Simulation summary

r2SCAN+U gives Mo3O8 (space group Cmmm) a V/N of 13.4 Å3/atom.
r2SCAN gives the Zr-Cu-In compound Zr2Cu2In (space group P4/mbm, tetragonal) a V/N of 18.0 Å3/atom.
r2SCAN+rVV10 gives MgZn2-type ScRe2 a V/N of 17.0 Å3/atom. In the lab, ScRe2 (P63/mmc) shows a volume of 17.23 Å³/atom (diffraction).
r2SCAN+rVV10 gives ordered AgI0.5Br0.5 (space group R-3m, rhombohedral) a V/N of 25.8 Å3/atom.
PBE gives pyroxene-type BiGaO3 a V/N of 14.5 Å3/atom.
r2SCAN gives lithium zirconium nitride (Li2ZrN2) (space group P-3m1, trigonal) (-0.8% equibiaxial strain in (0001)) a V/N of 10.0 Å3/atom.
PBEsol predicts that LaY3As4 (space group Pm-3m) has a V/N of 25.0 Å3/atom.
r2SCAN gives B2 HfRu a V/N of 16.9 Å3/atom. Experiment gives it a volume of 16.77 Å³/atom (diffraction).
SevenNet-0 (machine-learned potential) gives the Ta-Nb-Mo compound TaNbMo (space group I4mm, tetragonal) a V/N of 17.5 Å3/atom.
PBE+D4 predicts that magnesite (MgCO3) (space group R-3c) (-1% biaxial strain in the (0001) plane) has a V/N of 9.5 Å3/atom. Experiment gives unstrained MgCO3 (R-3c) a volume of 9.30 Å³/atom (diffraction).
LAK gives rhodium silicide (Rh3Si2) (space group P-3m1, trigonal) (-1% equibiaxial strain in (0001)) a V/N of 14.2 Å3/atom.
PBE predicts that OsO2 (space group P42/mnm) (-1.5% biaxial strain in the (110) plane) has a V/N of 10.7 Å3/atom. In experiments on unstrained OsO2 (P42/mnm), the volume is 10.75 Å³/atom (diffraction).
PBE predicts that tantalum hafnium carbide (TaHfC2) (space group P4/mmm, tetragonal) has a V/N of 11.6 Å3/atom.
r2SCAN gives B19 WIr (+0.75% equibiaxial strain in (001)) a V/N of 15.0 Å3/atom. Measurements on unstrained WIr (Pmma) find a volume of 14.78 Å³/atom (diffraction).
PBE gives Mn2BS4 (space group Fd-3m, cubic) a V/N of 13.8 Å3/atom.
r2SCAN gives the Nb-Ni-Be compound NbNiBe (space group Pnma, orthorhombic) (NSP calculation) a V/N of 11.9 Å3/atom.